An As-on-S substitution in a sheet of tungsten disulfide (WS₂) (12.5% As) was studied in DFT (PBE), where its vacuum work function equals 5.73 eV.

Within DFT-LDA, a (101̄1)-oriented surface of tellurium-I (5.3 Å film) is found to have a vacuum work function of 4.79 eV. Experiment gives Te (P3121) a work function of 4.95 eV.